First-principles data

At the PBEsol+DMFT level, RuAl2 (space group Fm-3m) (on the lattice of PtAl2) shows an electronic heat capacity coefficient γ of 3.480 mJ/(mol K²).

According to PBEsol+DMFT, tetragonal Al2PtRu (space group P4/mmm, #123) has an electronic heat capacity coefficient γ of 1.536 mJ/(mol K²).

At the PBEsol+DMFT level, hexagonal Cu2Ni5Ru (space group P-6m2, #187) shows an electronic heat capacity coefficient γ of 127.36 mJ/(mol K²).

At the PBEsol+DMFT level, CsCl-type GaRu shows an electronic heat capacity coefficient γ of 5.320 mJ/(mol K²).

At the PBEsol+DMFT level, TiTaMoIr (space group F-43m) shows an electronic heat capacity coefficient γ of 2.516 mJ/(mol K²).

At the PBEsol+DMFT level, hexagonal NiZr2SbP (space group P6_3/mmc, #194) (+3.6% biaxial strain in the (0001) plane, other dimensions held) shows an electronic heat capacity coefficient γ of 6.190 mJ/(mol K²).

According to PBEsol+DMFT, tetragonal GaAuAgTi (space group P4/nmm, #129) has an electronic heat capacity coefficient γ of 13.348 mJ/(mol K²).

Experimentally, VSrO3 (Pm-3m) has a Sommerfeld coefficient of 8.2 mJ/(mol K²) (from about 0.5 to 20 K, by heat-pulse calorimetry, on a polycrystal). According to PBEsol+DMFT, perovskite VSrO3 (+2.25% shear strain between [110] and [001]) has an electronic heat capacity coefficient γ of 7.850 mJ/(mol K²).

According to PBEsol+DMFT, monoclinic CrScMg2O6 (space group C2/m, #12) has an electronic heat capacity coefficient γ of 35.96 mJ/(mol K²).

According to PBEsol+DMFT, NaNiO2 (space group P21/c) (+1.5% shear strain between [100] and [010]) has an electronic heat capacity coefficient γ of 38.216 mJ/(mol K²).

At the PBEsol+DMFT level, tetragonal BiTaTi2 (space group P4/mmm, #123) shows an electronic heat capacity coefficient γ of 8.412 mJ/(mol K²).

According to PBEsol+DMFT, monoclinic Ga5Rh2Ba (space group C2/m, #12) has an electronic heat capacity coefficient γ of 8.640 mJ/(mol K²).

According to PBEsol+DMFT, orthorhombic Pt3Rh (space group Pmmm, #47) has an electronic heat capacity coefficient γ of 21.648 mJ/(mol K²).

At the PBEsol+DMFT level, cubic CoCu3Se4 (space group P-43m, #215) shows an electronic heat capacity coefficient γ of 30.528 mJ/(mol K²).

Experimentally, TiN (Fm-3m) has a Sommerfeld coefficient of 2.5 mJ/(mol K²) (low-temperature specific heat). According to PBEsol+DMFT, tetragonal TiN (space group I4/mmm, #139) has an electronic heat capacity coefficient γ of 2.348 mJ/(mol K²).

According to PBEsol+DMFT, the (110) surface of MoPt2Cu (space group P4/mmm) (3.9 Å film) has an electronic heat capacity coefficient γ of 11.772 mJ/(mol K²).

According to PBEsol+DMFT, orthorhombic GaNb (space group Cmcm, #63) has an electronic heat capacity coefficient γ of 1.288 mJ/(mol K²).

According to PBEsol+DMFT, CrB-type VB (space group Cmcm) has an electronic heat capacity coefficient γ of 1.780 mJ/(mol K²).

According to PBEsol+DMFT, rhombohedral Pt2PdSb2 (space group R-3m, #166) (+1% uniaxial strain along [1-100]) has an electronic heat capacity coefficient γ of 4.270 mJ/(mol K²).

At the PBEsol+DMFT level, the (110) surface of ZrTi4Co (space group P4/mmm) (4.2 Å film) shows an electronic heat capacity coefficient γ of 29.646 mJ/(mol K²).

At the PBEsol+DMFT level, trigonal Ni2PtRu3 (space group P3m1, #156) shows an electronic heat capacity coefficient γ of 31.680 mJ/(mol K²).

In the lab, AlNb3 (A15, Pm-3n) at ambient pressure shows a Sommerfeld coefficient of 30 mJ/(mol K²) (unirradiated, derived from upper critical field slope, Hc2 slope and resistivity). According to PBEsol+DMFT, Cr3Si-type AlNb3 (at 4.5 GPa) has an electronic heat capacity coefficient γ of 19.496 mJ/(mol K²).

At the PBEsol+DMFT level, Sc2Os3Co (space group R-3m) shows an electronic heat capacity coefficient γ of 14.964 mJ/(mol K²).

At the PBEsol+DMFT level, WCo3 (space group P-6m2) shows an electronic heat capacity coefficient γ of 36.744 mJ/(mol K²).